Calculations on AuLaGe (I41md, tetragonal) with r²SCAN yield a ρ of 9.34 g cm⁻³, a decomposition energy (negative if stable) of 41 meV per atom, an atomization energy per atom of 4.68 eV atom⁻¹ and a N(E_F) of 0.63 per eV per atom.

With r²SCAN, we obtain for AlPt3NaGe (Imm2, orthorhombic) a V/N of 17.4 A^3/atom.

With GGA-PBE, we obtain for PaAu2Pb (Fm-3m) a ρ of 15.01 g cm⁻³, a decomposition energy (negative if stable) of 100 meV per atom, an atomization energy per atom of 4.29 eV atom⁻¹ and a N(E_F) of 1.42 per eV per atom.

With an independent-particle absorption spectrum (r2SCAN+U, shifted to HSE06's gap), we obtain for Mn2CuKO6 (C2/m, monoclinic) (gap: HSE06, wavelength: 589, thickness: 500) an Abbe number V_d of 7.2.

Calculations on SnF2 (P4/nmm, tetragonal) with r2SCAN+rVV10 yield a calculated E_g^dir of 3.60 eV.

With GGA-PBE, we obtain for Ir8La2B7 (P1, triclinic) a formation enthalpy of -0.52 eV atom⁻¹.

With GGA-PBEsol, we obtain for Föppl-structure LiO a cell length a of 3.125 Å, a lattice constant c of 7.558 Å, a ρ of 2.383 g cm⁻³, an average distance from each atom to its closest neighbor of 1.787 Å, a shortest Li–neighbor distance in the first coordination shell of 1.960 Å and a largest Li–ligand distance in the first coordination shell of 2.126 Å. Experimentally, LiO (P63/mmc) has a = 3.164, c = 7.724 Å (diffraction) and a density of 2.31 g/cm³.

With r2SCAN+rVV10, we obtain for NaGeIrO5 (C2/c, monoclinic) a ρ of 6.47 g cm⁻³, an atomization energy per atom of 4.82 eV atom⁻¹ and a N(E_F) of 0.262 per eV per atom.